Computed values

r2SCAN+rVV10 run on SnTe4ThTl2 [P2/m] finished: V/N = 36 A^3/atom
HSE run on Ga2MgSSeTe2 [P1] finished: V/N = 28 A^3/atom
r²SCAN run on CaCrRh2 [P4/mmm], at 3 GPa finished: V/N = 16 A^3/atom
PET-OMAD-S (machine-learned potential) run on Al5GaP6 [C222] finished: V/N = 20 A^3/atom
r²SCAN run on Al2HgO4 [Fd-3m] finished: V/N = 11 A^3/atom
SOGGA run on CaRh3Sn2 [P6mm] finished: V/N = 19 A^3/atom
r²SCAN run on Pd3W [Pmmn] finished: V/N = 15 A^3/atom
r2SCAN+D3(BJ) run on alpha-As2Te3 [C2/m] finished: V/N = 29 A^3/atom; vs lab value: volume = 28.35 Å³/atom (300 K, diffraction)
HSE run on Li2PbSe3Sn [Cm] finished: V/N = 25 A^3/atom
r²SCAN run on BaMg5Ag2 [Immm] finished: V/N = 26 A^3/atom
r2SCAN+rVV10 run on Bi32Ca15GeO64 [C2/m] finished: V/N = 17 A^3/atom
r²SCAN run on HfZr3N [Cm] finished: V/N = 19 A^3/atom
HSEsol run on CaCd3Ti2Sn2O12 [P1] finished: V/N = 11 A^3/atom
SevenNet-l3i5 (machine-learned potential) run on Al8CuGd2Ge4Pt [C2/m] finished: V/N = 20 A^3/atom
r²SCAN run on Sr(N3)2 (strontium diazide) [Fddd] finished: V/N = 15 A^3/atom
N12 run on Co3GaAl2 [I4/mmm], I4/mmm order with 56% unlike pairs finished: V/N = 11 A^3/atom
r²SCAN run on GaMgZn2 [Pmma] finished: V/N = 16 A^3/atom
PET-MAD-S 1.6+D3(BJ) (machine-learned potential) run on Cd2O3Zn [Cc], at p = 10 GPa finished: V/N = 11 A^3/atom
HSE run on CGe3Si6 [Cm], +3% [001] uniaxial strain finished: V/N = 19 A^3/atom
r2SCAN+rVV10 run on Zr4TaC4 [I4/m] finished: V/N = 14 A^3/atom
r²SCAN run on Ca3Ga8Zn3 [Immm] finished: V/N = 19 A^3/atom
r2SCAN+rVV10 run on AuFrO2 [Cmcm] finished: V/N = 25 A^3/atom
r²SCAN run on Te4Zr5 [I4/m] finished: V/N = 25 A^3/atom; vs lab value: volume = 24.74 Å³/atom (293 K, diffraction)
HSE run on Mn3O24PoSe8 [P-1] finished: V/N = 16 A^3/atom
r²SCAN run on Pb4MnSb6S14 [P21/c] finished: V/N = 25 A^3/atom; vs lab value: volume = 24.42 Å³/atom (diffraction)
GGA-PBEsol run on AlNb2V3 [R-3m] finished: V/N = 15 A^3/atom
r²SCAN run on CoSb2Y [P4/nmm] finished: V/N = 22 A^3/atom
DFT-LDA run on P2ScTi [P4/mmm] finished: V/N = 16 A^3/atom
HSE06+D3 run on ZnIn2Se4 (zinc indium selenide) [P-3m1] finished: V/N = 25 A^3/atom; vs lab value: ZnIn2Se4 (I-4): volume = 26.60 Å³/atom (diffraction)
PET-OMat-S (machine-learned potential) run on BaSrMg6Ag4 [Pmma], 2 + 2 superlattice finished: V/N = 25 A^3/atom
GGA-PBEsol run on ZrNiSi2 [P4/nmm] finished: V/N = 15 A^3/atom
r²SCAN run on CuRh3 [I4/mmm] finished: V/N = 13 A^3/atom